PuAu2Na2Se4 in C2/m, monoclinic by r2SCAN -> DOS at E_F with SOC 0.38 per eV per atom
Zr6ZnIn5 in Cmmm by r2SCAN -> mean Bader atomic volume of zirconium 18.2 Å³, mean Bader atomic volume of zinc 20.3 Å³, mean Bader atomic volume of indium 25.4 Å³
1T-chromium ditelluride by LAK (remark: in its own antiferromagnetic order) -> net spin moment 0.00 μB/atom [experiment: saturation moment per atom = 0.5667 μB]
NbVRu2 in P4/mmm by PBEsol -> density of electronic states g(E) within roughly 0.2 eV on either side of the Fermi level 0.905 states/eV per atom, average Fermi velocity 3.663 10⁵ m/s, shear modulus (VRH average) 86.00 GPa, modulus of elasticity (Hill average) 232.5 GPa, elastic stiffness c11 434.1 GPa, elastic stiffness c12 145.6 GPa
Ag2HfB2O6 in C2/m, monoclinic, valence-band holes by r2SCAN + spin-orbit coupling -> S at carrier concentration 1e+18 cm⁻³ and T = 600 K 770 μV K⁻¹, S at carrier concentration 1e+19 cm⁻³ and T = 600 K 571 μV K⁻¹, S at carrier concentration 1e+20 cm⁻³ and T = 600 K 374 μV K⁻¹, S at carrier concentration 1e+21 cm⁻³ and T = 600 K 190 μV K⁻¹
PtCu2Er2Ba3O10 in C2/m, monoclinic by r2SCAN+U -> enthalpy of formation -2.52 eV atom⁻¹
CoHfB4 in Cmmm, orthorhombic by r2SCAN -> Co-site μ_spin magnitude (incl. SOC) 0.39 μB
Cd4PbSe5 in Imm2, orthorhombic by LDA -> average electron effective mass 0.54 m_0
CuCoZrSi2 in F222, orthorhombic by PBEsol+DMFT -> largest paramagnetic-state d-shell local moment at long times 0.326 μB, maximum instantaneous local moment of a d shell 1.362 μB, effective mass enhancement 1.344
SrB2Br8 in C2/c by r2SCAN+rVV10 -> average QTAIM charge of Sr 1.60 e, average QTAIM charge of B 1.50 e, average QTAIM charge of Br -0.58 e
GeAs (germanium arsenide) in Cmcm, orthorhombic by r2SCAN -> enthalpy of formation 0.20 eV atom⁻¹
RhCu2Zn6 in C2/m by r2SCAN -> enthalpy of formation -0.16 eV atom⁻¹